Simulation summary

r²SCAN+rVV10 run on AgSrTeI in R-3m finished: DOS effective mass m_d* of the conduction band = 0.32 m₀, effective density of states in the conduction band at 300 K = 4.6e+18 cm^-3, splitting between the lowest and second-lowest conduction bands = 0.07 eV, hole effective mass m_p* = 1.2 m₀, valence-band density-of-states effective mass = 2.3 m₀, hole effective density of states (Nv) at 300 K = 8.8e+19 cm^-3
DFT-PBEsol run on Ba3Mn2CoO9 in R3m, neutral Ba vacancy (site 2 of 3), 30-atom cell finished: DOS near E_F (about ±0.4 eV) = 0.524 states/eV per atom, spin polarization around the Fermi energy = -30.93 %, largest local spin magnetic moment μ_spin = 2.263 Bohr magnetons
r²SCAN+U run on V2O2F3 in P-1 finished: K_0 = 115 GPa
DFT-r2SCAN run on TiSc2O5(001) in P21/c finished: surface energy per unit area = 1.00 J m⁻²
DFT-r2SCAN run on Fe0.25Mn0.75Pt in P4/mmm, random alloy (remark: One of its two starts of the spins gave no result, and may have been far lower, so its energies are only upper limits) finished: ΔH_f = -0.56 eV atom⁻¹
DFT-r2SCAN run on As in place of Si at the interface of Er3Si5(11-21) on Si(001), 1.69×10¹⁴ per cm² (remark: a lone dopant may differ; an idealized interface; this method failed its lab check) finished: barrier height for electrons (Φ_B,n) = 0.54 eV, Schottky barrier height for holes = 0.24 eV
DFT-HSE06 run on hexagonal BN, V_B–Be_B center (remark: Be_B–v_B can rearrange into a lower defect; v_B can rearrange into a lower defect) finished: pair binding energy (positive if bound) for Fermi energy at mid-gap = 0.02 eV
DFT-r2SCAN run on Pd3U3Sb4 in I-43d finished: energy above the hull (EAH) = 0.0 meV/atom, cohesive energy = 4.63 eV atom⁻¹, mass density = 10.79 g/cm^3, energy of formation including the spin-orbit interaction = -0.742 eV atom⁻¹
r²SCAN+rVV10 run on TiCuBi in Pmma finished: Ti local moment = 0.52 Bohr magnetons, Cu local moment = 0.07 Bohr magnetons
r²SCAN with HSE06 band edges run on beta-Mo2SmRbO8, Ba_Rb, under the most favorable growth conditions for the defect (remark: further charges may be stable) finished: defect formation energy at the valence band maximum (q = +1) = -3.52 eV, defect formation energy at the valence band maximum (q = 0) = 0.42 eV
r²SCAN+rVV10 run on FeF4 in Cmmm, uniaxial [100] strain of +0.75% (remark: not the ground state) finished: Γ-point frequency of the computational cell's topmost phonon branch = 794.0 cm^-1, largest local spin magnetic moment μ_spin = 3.190 Bohr magnetons, energy relative to the unstrained structure = 0.040 meV/atom, stress along the uniaxial loading direction (positive for tension) = -0.034 GPa
DFT-r2SCAN run on AlPdY in Pnma finished: mass density = 6.21 g/cm^3, formation energy ΔE_cp relative to the most competing phases = -48 meV/atom, cohesive energy = 4.85 eV atom⁻¹, D(E_F) = 0.44 per eV per atom
DFT-r2SCAN run on In9Ag2Ba3 in Immm finished: imaginary part of the dielectric constant due to interband transitions at 0.5 eV = 63, imaginary part of the dielectric constant due to interband transitions at 0.75 eV = 43, imaginary part of the dielectric constant due to interband transitions at 1 eV = 40, imaginary part of the dielectric constant due to interband transitions at 1.25 eV = 40, imaginary part of the dielectric constant due to interband transitions at 1.5 eV = 32, imaginary part of the dielectric constant due to interband transitions at 2 eV = 25
DFT-r2SCAN run on Ta2O5 in C2221 finished: magnetic moment per atom = 0.00 Bohr magnetons per atom
DFT-r2SCAN run on La2Au3ZnGe4 in P-4m2 finished: calculated bandgap energy = 0.00 eV
r²SCAN+U+rVV10 run on VO3H2 in C2/c finished: specific heat c_v at 298 K = 0.784 J g⁻¹ K⁻¹
DFT (LDA) run on wurtzite-derived Mg2PN3 finished: V/N = 10.6 Å3/atom [experimental value: volume 10.87 Å³/atom (diffraction)]
r²SCAN+rVV10 run on BeCdSe2 in I-42d finished: V/N = 21.9 Å3/atom
DFT-r2SCAN run on Cu6Mo in P-1, spin polarization neglected finished: mass density = 9.31 g/cm^3, cohesive energy = 4.09 eV atom⁻¹, D(E_F) = 0.36 per eV per atom
DFT-HSE06 run on PbS in P4/mnc finished: calculated minimum direct band gap = 1.18 eV [experimental value: PbS (rocksalt, Fm-3m): smallest direct gap 0.41 eV (300 K, direct)]
r²SCAN with HSE06 band edges run on Ag2CaO4 in I41/a, Ag_i, in equilibrium with the competing phases the host would decompose into (remark: further charges may be stable) finished: ΔH_f (E_F = E_VBM + E_g/2) = 2.71 eV
HSE06+D3(BJ) run on V2PdTe6 in C2/m, ultrathin sheet, 1L nanosheet finished: calculated bandgap energy = 0.00 eV
DFT-r2SCAN run on ordered Ta0.2Nb0.8Ru in P2/m, uniaxial [001] strain of +2.4% (remark: doubtful) finished: energy relative to the unstrained structure = 6.151 meV/atom
r²SCAN+rVV10 run on NbHgCs2Cl6 in C2/m finished: avg. Bader vol. (Cs) = 37.4 Å3, avg. Bader vol. (Hg) = 45.0 Å3, avg. Bader vol. (Nb) = 12.0 Å3, avg. Bader vol. (Cl) = 31.0 Å3